Task: estimate the DFT (r2SCAN) result for tetragonal Ba₂MnWO₆ (space group No. 139) (remark: not the ground state).
Answer: max. atomic spin moment m_s 4.474 μB
As measured, Ba2MnWO6 (cubic double perovskite, Fm-3m) has an ordered moment of 4.5 μB (for Mn, 2 K, neutron powder diffraction).

Q: What does hybrid DFT (HSE06) give for orthorhombic CuSbSe (space group No. 62)?
A: The theoretical lowest direct bandgap is 0.57 eV, the theoretical E_g^SOC is 0.35 eV and the theoretical direct gap E_g,dir with spin-orbit coupling included is 0.43 eV.